First-principles data

Q: What does r²SCAN give for orthorhombic Co2Cu2AgCaGe2O12 (Pnnn, #48)?
A: The net magnetic moment is 0.1 μB/atom.

Task: estimate the r²SCAN result for Fe3RhIr3 (P63/m).
Answer: net magnetic moment 0.0 μB/atom

Task: estimate the r2SCAN+U result for triclinic Mo3VFeMgO14 (P1, #1).
Answer: net magnetic moment 0.0 μB/atom

Task: estimate the r²SCAN result for trigonal FeAs2O6 (P-31m, #162).
Answer: net magnetic moment 0.0 μB/atom

Q: What does HSE give for monoclinic TlMoOCl4 (C2, #5) (+3% uniaxial strain along [001])?
A: The net magnetic moment is 0.1 μB/atom.

Task: estimate the r²SCAN result for rhombohedral RuCa3NaO6 (R-3c, #167).
Answer: net magnetic moment 0.0 μB/atom

Q: What does r2SCAN+U give for rhombohedral Fe4Mn4CaSr7O24 (R3m, #160)?
A: The net magnetic moment is 0.6 μB/atom.

Q: What does r²SCAN give for tetragonal MnGe2 (I4/mcm, #140)?
A: The net magnetic moment is 0.0 μB/atom.

Q: What does r²SCAN give for trigonal GaCrNbC (P-3m1, #164)?
A: The net magnetic moment is 0.0 μB/atom.

Q: What does HSE12s give for hexagonal Co3YB2 (P6/mmm, #191) (on the lattice of ScCo3B2) (remark: doubtful)?
A: The net magnetic moment is 0.2 μB/atom.

Q: What does r²SCAN give for rhombohedral Mn2Li2NiO6 (R3, #146)?
A: The net magnetic moment is 0.2 μB/atom.

Q: What does optB86b-vdW give for CuFeSe2 (P-42m) (remark: in its own antiferromagnetic order)?
A: The net magnetic moment is 0.0 μB/atom.

Q: What does r2SCAN+rVV10 give for trigonal PtTe5 (P-3m1, #164)?
A: The net magnetic moment is 0.0 μB/atom.

Q: What does HSEsol give for HfMo2 (Fd-3m)?
A: The net magnetic moment is 0.0 μB/atom.

Task: estimate the r²SCAN result for rhombohedral Ni3Ti4 (R-3, #148).
Answer: net magnetic moment 0.0 μB/atom

Task: estimate the r²SCAN result for rhombohedral WSnBa2O6 (R3, #146).
Answer: net magnetic moment 0.0 μB/atom

Task: estimate the HSE result for tetragonal TaInSr2O6 (I4/m, #87).
Answer: net magnetic moment 0.0 μB/atom

Q: What does AM05 give for tetragonal NiPd5 (P4/mmm, #123)?
A: The net magnetic moment is 0.3 μB/atom.

Q: What does r2SCAN+rVV10 give for SrCa2ZnN (P4/mmm)?
A: The net magnetic moment is 0.0 μB/atom.

Q: What does HSE give for monoclinic SiTeS (P2_1/c, #14)?
A: The net magnetic moment is 0.0 μB/atom.

Task: estimate the r2SCAN+U result for cubic Np3CaCs4O12 (Im-3m, #229).
Answer: net magnetic moment 0.0 μB/atom

Task: estimate the r2SCAN+rVV10 result for monoclinic InY17Ba6O32 (Pm, #6).
Answer: net magnetic moment 0.0 μB/atom

Q: What does r²SCAN give for Heusler FeCo2Ge (Fm-3m, #225)?
A: The net magnetic moment is 1.5 μB/atom.
As measured, it has a saturation moment per atom of 1.425 μB (full-Heusler).

Task: estimate the r2SCAN+rVV10 result for orthorhombic Au2Pd7Sc3 (Cmmm, #65).
Answer: net magnetic moment 0.0 μB/atom

Q: What does DFT-LDA give for TaNbCo8Cu2 (P-4m2) (1 + 1 superlattice)?
A: The net magnetic moment is 0.4 μB/atom.

Q: What does r²SCAN give for monoclinic RuMnGe (C2/m, #12)?
A: The net magnetic moment is 0.1 μB/atom.

Task: estimate the r2SCAN+U result for tetragonal nickel gallate (NiGa2O4) (P4_122, #91).
Answer: net magnetic moment 0.0 μB/atom

Q: What does r²SCAN give for K5PaF9 (Cmc21)?
A: The net magnetic moment is 0.1 μB/atom.

Task: estimate the GGA-PBEsol result for D019 Co3W (P6_3/mmc, #194) (+0.8% biaxial strain in the (10-10) plane).
Answer: net magnetic moment 0.2 μB/atom

Task: estimate the r2SCAN+U result for KLi3Mn4F12 (Im-3).
Answer: net magnetic moment 0.0 μB/atom

Q: What does r²SCAN give for hexagonal VZrC2 (P6_3/mmc, #194)?
A: The net magnetic moment is 0.2 μB/atom.

Q: What does r²SCAN give for YNiAl2 (Cmcm)?
A: The net magnetic moment is 0.0 μB/atom.